{"compound": "O4 Sc1 Ta1", "space_group": "P-4m2", "system": "at 6 gigapascals", "method": "PBE", "calculated min. direct gap [eV]": 3.052}
{"compound": "Al2PSb", "space_group": "P-4m2", "method": "PBEsol", "calculated min. direct gap [eV]": 0.547}
{"compound": "hexagonal WO3", "space_group": "P6/mmm", "system": "+1.6% strain along the [0001] axis, no transverse cell relaxation", "method": "PBEsol", "calculated min. direct gap [eV]": 1.356, "measured": "unstrained WO3 (P21/c): smallest direct gap = 3.5 eV (direct optical gap, photoelectrochemical)"}
{"compound": "PbAs2O6", "space_group": "P-31m", "method": "HSE06@PBE", "calculated min. direct gap [eV]": 3.807}
{"compound": "elpasolite Cs2NaBiF6", "space_group": "Fm-3m", "method": "LDA", "calculated min. direct gap [eV]": 5.209}
{"compound": "B1 Ga1 N1 P1", "space_group": "P3m1", "method": "PBEsol", "calculated min. direct gap [eV]": 0.442}
{"compound": "Ge2Si", "space_group": "I41/amd", "method": "LAK", "calculated min. direct gap [eV]": 1.042}
{"compound": "ordered Si0.5Ge0.5", "space_group": "P-6m2", "method": "GW (G0W0 from PBE)", "calculated min. direct gap [eV]": 1.111}
{"compound": "Cd3SeTe2", "space_group": "Cm", "system": "-1% uniaxial strain along [001]", "method": "PBEsol", "calculated min. direct gap [eV]": 0.496}
{"compound": "F2 Hg1", "space_group": "Fm-3m", "method": "GW (G0W0 from PBE)", "calculated min. direct gap [eV]": 2.499}
{"compound": "Ga2Al3P5", "space_group": "I-4m2", "system": "at 6 GPa", "method": "PBE", "calculated min. direct gap [eV]": 1.511}
{"compound": "CdPbSi2O7", "space_group": "C2", "method": "r2SCAN", "calculated min. direct gap [eV]": 1.668}
{"compound": "B3 BeTe", "method": "r2SCAN", "calculated min. direct gap [eV]": 4.038, "measured": "smallest direct gap = 4.1 eV (298 K)"}
{"compound": "Ge1 S1", "space_group": "R3m", "system": "-1% (0001) biaxial strain", "method": "LDA", "calculated min. direct gap [eV]": 0.546, "measured": "unstrained Ge1 S1 (Pnma): smallest direct gap = 1.59 eV (single crystal, 295 K, photoreflectance)"}
{"compound": "Hf1 O8 Sn2 Zr1", "space_group": "Pmmm", "method": "r²SCAN+rVV10", "calculated min. direct gap [eV]": 2.767}
{"compound": "ZrGeO4", "space_group": "I-4m2", "system": "(100) surface, 7.6 Å film", "method": "PBE", "calculated min. direct gap [eV]": 3.087}
{"compound": "CsSb2Se4", "space_group": "P-1", "system": "+2% biaxial strain in the (001) plane", "method": "PBE+D3(BJ)", "calculated min. direct gap [eV]": 1.225}
{"compound": "C4 Si3 Ti1", "space_group": "P-4m2", "system": "+2% (001) biaxial strain", "method": "HSEsol", "calculated min. direct gap [eV]": 2.229}
{"compound": "cubic BAs", "space_group": "F-43m", "system": "at 6 gigapascals", "method": "r2SCAN", "calculated min. direct gap [eV]": 3.496, "measured": "BAs (zinc blende, F-43m) at ambient pressure: smallest direct gap = 4.12 eV (300 K, spectroscopic ellipsometry)"}
{"compound": "CuAu-ordered GaP0.5As0.5", "system": "+2.25% (001) biaxial strain", "method": "PBE0@PBE", "calculated min. direct gap [eV]": 2.221, "measured": "GaP0.5As0.5 (alloy, F-43m): smallest direct gap = 2.04 eV (polycrystal, 1e+17 carriers per cm³, 300 K, electroreflectance)"}
{"compound": "beta-GeTe", "method": "r²SCAN+SOC", "remark": "doubtful: the gap is so narrow that the bands may be crossed or inverted", "calculated min. direct gap [eV]": 0.067}
{"compound": "B1 Ga1 P1 Sb1", "space_group": "P3m1", "system": "-3% [0001] uniaxial strain", "method": "HSE06@PBE", "calculated min. direct gap [eV]": 1.283}
{"compound": "Hf1 O2", "space_group": "Pca21", "system": "(010) slab, 15.2-Å-thick slab", "method": "rSCAN", "calculated min. direct gap [eV]": 4.044, "measured": "bulk Hf1 O2 (monoclinic, P21/c): smallest direct gap = 5.61 eV (powder, 300 K, diffuse reflectance)"}
{"compound": "rock-salt NaCl", "space_group": "Fm-3m", "system": "-0.75% biaxial strain in the (001) plane", "method": "HSE06", "calculated min. direct gap [eV]": 6.655, "measured": "unstrained NaCl (Fm-3m): band gap = 8.97 eV"}
{"compound": "Al2 Ga1 In1 O6", "space_group": "R3", "system": "+1% (0001) biaxial strain", "method": "PBE+D3", "calculated min. direct gap [eV]": 2.686}
{"compound": "As1 Ga1", "system": "at 2 gigapascals", "method": "GW (G0W0 from PBEsol)", "calculated min. direct gap [eV]": 1.553, "measured": "As1 Ga1 (sphalerite, F-43m) at ambient pressure: band gap = 1.43 eV (at Γ)"}
{"compound": "O2 Si1", "space_group": "Cc", "method": "GW (G0W0 from PBE)", "calculated min. direct gap [eV]": 8.822, "measured": "O2 Si1 (P42/mnm): optical gap = 8.75 eV (single crystal, 290 K, optical absorption threshold)"}
{"compound": "B2 N1 P1", "space_group": "P-4m2", "method": "r2SCAN", "calculated min. direct gap [eV]": 1.591}
{"compound": "Se1 Zn1", "system": "+2% [001] uniaxial strain", "method": "PBEsol", "calculated min. direct gap [eV]": 1.175, "measured": "Se1 Zn1 (F-43m): band gap = 2.7 eV (p-type)"}
{"compound": "Al1 As1 In1 P1", "space_group": "P3m1", "system": "(11-20) slab, 8.2-Å-thick slab", "method": "rev-vdW-DF2", "calculated min. direct gap [eV]": 1.468}
{"compound": "carobbiite (KF)", "method": "GW (G0W0 from PBE)", "calculated min. direct gap [eV]": 9.817, "measured": "band gap = 10.7 eV (rocksalt)"}
{"compound": "scheelite-type PbWO4", "method": "LDA", "calculated min. direct gap [eV]": 3.164, "measured": "optical gap = 4.3 eV (exciton peak from polarized reflectivity)"}